1. CsCl-type PdMg in Pm-3m: r2SCAN volume 15.7 Å³/atom [measured: volume 15.19 Å³/atom (diffraction)]
2. Ca2PI in R-3m, at 8 GPa: optB88-vdW volume 25.1 Å³/atom [measured: Ca2PI (R-3m) at ambient pressure: volume 29.75 Å³/atom (diffraction)]
3. KCoF4 in Cmcm: r2SCAN+U volume 16.8 Å³/atom
4. InGa2Se3 in C2/c: r2SCAN+rVV10 volume 26.2 Å³/atom
5. WAlN2 in P3m1: PET-OMat-S (machine-learned potential) volume 11.2 Å³/atom
6. Ti3N2H in R3m: PBEsol volume 9.4 Å³/atom
7. antifluorite Na2Te, -1% uniaxial strain along [001]: r2SCAN volume 31.8 Å³/atom [measured: unstrained Na2Te (Fm-3m): volume 32.42 Å³/atom (diffraction)]
8. RbAuSnTe3 in P4cc: r2SCAN+rVV10 volume 35.6 Å³/atom